Simulation summary

When V2O5 (Pmmn) is measured, the volume is 12.80 Å³/atom (292 K, diffraction). We ran r2SCAN+rVV10 on V2O5 (space group P4/nmm) and found that its V/N is 12.5 A^3/atom.

When CsOH (space group Cmc21) is calculated with r2SCAN+rVV10, the V/N is 17.8 A^3/atom.

As measured, CdS (F-43m) has a volume of 24.81 Å³/atom (diffraction). We ran TPSS on rock-salt CdS and found that its V/N is 20.6 A^3/atom.

We ran r2SCAN+rVV10 on cubic RbTaCl6 (space group No. 216) and found that its V/N is 30.1 A^3/atom.

When MnFe2Al5 (space group I4/mmm) is calculated with r2SCAN, the V/N is 13.5 A^3/atom.

When rhombohedral InAlP2 (space group No. 166) is calculated with PBE, the V/N is 19.0 A^3/atom.

We ran r2SCAN on Li3ZrN2 (space group R-3m) and found that its V/N is 11.2 A^3/atom.

We ran r2SCAN on trigonal Li3CeSb2 (space group No. 164) and found that its V/N is 22.9 A^3/atom.